DFT results

C20H18 (space group C2) was studied in HSE06+D3(BJ), where its calculated smallest direct gap equals 4.107 eV.
half-Heusler ZrPtSn (+3% uniaxial strain along [001]) was studied in DSH, where its calculated smallest direct gap equals 1.670 eV.
Within HSE06, Sr2NCl (space group Fd-3m) is found to have a calculated smallest direct gap of 2.354 eV.
Within HSE06+D3(BJ), a sheet of InGeTe3 (space group P-31m) (2 layers) is found to have a calculated smallest direct gap of 1.395 eV.
ZnCd2HgSe4 (space group Pmm2) was studied in HSE06, where its calculated smallest direct gap equals 1.157 eV.
MgPbZn2Te4 (space group Amm2) was studied in EV93, where its calculated smallest direct gap equals 1.661 eV.
Within OFR2, GeTiO3 (space group P4mm) (at 16 GPa) is found to have a calculated smallest direct gap of 2.324 eV.
Within GW (G0W0 from HSE06), SrClI (space group P4/nmm) (on the lattice of SrBrI) is found to have a calculated smallest direct gap of 6.077 eV.
Within HSE06, ZnCd3S2Se2 (space group R3m) is found to have a calculated smallest direct gap of 0.650 eV.
Within HSE06, BaLuO6Br (space group P312) (at 3 GPa) is found to have a calculated smallest direct gap of 2.990 eV.
Within WC, CsPbI3 (space group P4/mbm) is found to have a calculated smallest direct gap of 1.384 eV.
Within HSE06, hexagonal MoTe2 (+1.5% shear strain between [1-100] and [0001]) is found to have a calculated smallest direct gap of 1.422 eV. In the lab, unstrained MoTe2 (P63/mmc) shows a smallest direct gap of 1.03 eV (room-temperature photoluminescence).
Within HSE06, ZnTaVO6 (space group P1) (+2% biaxial strain in the (001) plane) is found to have a calculated smallest direct gap of 4.101 eV.
The (001) surface of SrAg2GeS4 (space group I222) (3.8 Å film) was studied in r2SCAN, where its calculated smallest direct gap equals 2.327 eV.
Within TPSSh, zinc-blende HgSe (space group F-43m) (-1% biaxial strain in the (110) plane) is found to have a calculated smallest direct gap of 0.212 eV and a mean in-plane stress, positive in tension of -0.724 GPa. In the lab, unstrained HgSe (F-43m) shows a band gap of 0.0 eV (zero-gap material).
Within HISS, the (10-10) surface of CaZnO2 (space group P3121) (6.3 Å film) is found to have a calculated smallest direct gap of 4.432 eV.
BeZn3Se3Te (space group R3m) was studied in mBEEF, where its calculated smallest direct gap equals 1.446 eV.
LiP3O8 (space group C2/m) was studied in HSE06, where its calculated smallest direct gap equals 6.740 eV.
SnPt2S6 (space group C2/m) was studied in LDA, where its calculated smallest direct gap equals 1.427 eV.
Within r2SCAN+D3(BJ)-ATM+SOC, ordered BeS0.2Se0.8 (space group R3m) is found to have a calculated smallest direct gap of 4.234 eV.
Within TM, wurtz-stannite MgCu2SiSe4 (+2.4% uniaxial strain along [010]) is found to have a calculated smallest direct gap of 1.054 eV.
Within HISS, Ga2BSb3 (space group Imm2) is found to have a calculated smallest direct gap of 1.206 eV.
Within HSE06, ZnO (+1.2% biaxial strain in the (10-10) plane) is found to have a calculated smallest direct gap of 2.401 eV, a hole mass (harmonic mean over directions) of 0.756 m_e, an energy relative to the unstrained cell of 1.979 meV/atom and a mean in-plane stress, positive in tension of 2.402 GPa. In the lab, unstrained ZnO (P63mc) shows a band gap of 3.4 eV (298 K). In the lab, unstrained ZnO (wurtzite, P63mc) shows a hole mass of 0.59 m_e (single value).
Within PBEsol, antifluorite Mg2Ge (space group Fm-3m) (+1% biaxial strain in the (111) plane) (remark: doubtful: the gap is so narrow that the bands may be crossed or inverted) is found to have a calculated smallest direct gap of 0.906 eV. As measured, unstrained Mg2Ge (antifluorite, Fm-3m) has a smallest direct gap of 1.64 eV (E0 transition at k = 0, tentative assignment, electroreflectance).
Within r2SCANh, MgPbSnTe3 (space group P3m1) is found to have a calculated smallest direct gap of 1.106 eV.
Na2ZrO3 (space group C2/c) (on the lattice of Na2TiO3) was studied in PBEsol+U, where its calculated smallest direct gap equals 3.983 eV.
NOF (space group P212121) (at 1.5 GPa) was studied in rVV10 (remark: doubtful: the cells may differ in a second way, such as a distortion that only some of them made, so their differences needn't come from the stated change), where its calculated smallest direct gap equals 2.668 eV.
Lu3O4Br (space group P4/mmm) was studied in PBEsol, where its calculated smallest direct gap equals 1.433 eV.
antimonselite (Sb2Se3) (-2% biaxial strain in the (100) plane) was studied in RS-DDH, where its calculated smallest direct gap equals 1.273 eV. In experiments on unstrained Sb2Se3 (orthorhombic, Pnma), the smallest direct gap is 1.17 eV (298 K).
AgAuPbO2 (space group C2/c) was studied in HSE06, where its calculated smallest direct gap equals 1.925 eV.
LiLa2CuO2Te2 (space group P-4m2) was studied in DD-PBE0, where its calculated smallest direct gap equals 2.764 eV.
Within HSE06, K2BaS2 (space group I4/mmm) is found to have a calculated smallest direct gap of 3.337 eV.